Simulation summary

Be19CrO20 [P-4m2] | r²SCAN+U | volume: 7.0 Å³ per atom
orthorhombic Sc2Te3 [#70], NSP calculation | r2SCAN | volume: 30.4 Å³ per atom [lab value: Sc2Te3 (Fddd): volume 29.41 Å³/atom (298 K, diffraction)]